(NO2)AsF6 in C2/m | r²SCAN+rVV10 | N quadrupolar coupling constant CQ (absolute value): 0.116 MHz | highest N NQR frequency: 0.112 MHz | main component Vzz of the EFG tensor at O: 12.8 ×10²¹ V/m² | quadrupole asymmetry parameter for oxygen: 0.04 | O quadrupolar coupling constant CQ (absolute value): 7.91 MHz | highest O NQR frequency: 2.37 MHz
hexagonal Sr3Ba3Sb2N2 in P6_3/mmc, hole carriers | HSE06 + spin-orbit coupling | thermopower at 300 K for a doping level of 1e+18 cm⁻³: 346 μV K⁻¹ | thermopower at 300 K for a doping level of 1e+19 cm⁻³: 174 μV K⁻¹ | thermopower at 300 K for a doping level of 1e+20 cm⁻³: 70 μV K⁻¹
monoclinic SnTiZr2O8 in P2 | DFT-r2SCAN | largest longitudinal piezoelectric stress constant: 1.63 C m⁻² | maximum longitudinal piezoelectric strain constant: 8.4 pC/N | largest shear piezoelectric strain coefficient: 18.3 pC/N | hydrostatic piezoelectric strain coefficient (magnitude): 3.1 pC/N | effective g33 along the optimum direction: 39.2 mV m/N | highest electromechanical coupling constant K² (thickness mode): 4.1 %
Ba3Mn2O8 in R-3m | MS0 | V/N: 15.8 A^3/atom [observed: volume = 15.53 Å³/atom (295 K, diffraction)]
orthorhombic Sn3Sr4Ge in Pmm2 | DFT-PBEsol | calculated bandgap energy: 0.00 eV
tetragonal Zn2CaBa3 in P4mm | DFT-PBEsol | bulk modulus B0: 18 GPa
orthorhombic Ga9Ni4Sc11 in Cmmm | DFT-r2SCAN | Ga 4p PDOS per atom integrated over occupied states: 2.5 | occupied Ga 4p band centre relative to EF: -2.59 eV
monoclinic Pu2YTl3Te6 in C2/m | r²SCAN+rVV10 | Tl 6s PDOS per atom integrated over occupied states: 1.9 | Tl 6s-band center vs. VBM (occupied states): -4.84 eV | Tl 6p PDOS per atom integrated over occupied states: 1.0 | Y 4d PDOS per atom integrated over occupied states: 1.8 | Pu 6d PDOS per atom integrated over occupied states: 2.1 | Pu 5f PDOS per atom integrated over occupied states: 5.4
triclinic SrGeO3 in P-1, CB electrons | DFT-HSE06 | thermopower at 600 K for a doping level of 1e+18 cm⁻³: -473 μV K⁻¹ | thermopower at 600 K for a doping level of 1e+19 cm⁻³: -278 μV K⁻¹ | thermopower at 600 K for a doping level of 1e+20 cm⁻³: -111 μV K⁻¹
rhombohedral Al5PSb4 in R3m, external pressure of 1.5 GPa | PET-OMAD-S+D3(BJ) (machine-learned potential) | V/N: 25.8 A^3/atom
orthorhombic PdTiSi in Pnma | DFT-r2SCAN | formation energy E_f of the most favorable swap defect between two different elements: 2.31 eV
orthorhombic Er2BaSe4 in Pnma | r²SCAN+rVV10 | average Bader volume of Ba: 26.5 Å3 | average Bader volume of Er: 15.7 Å3 | average Bader volume of Se: 34.5 Å3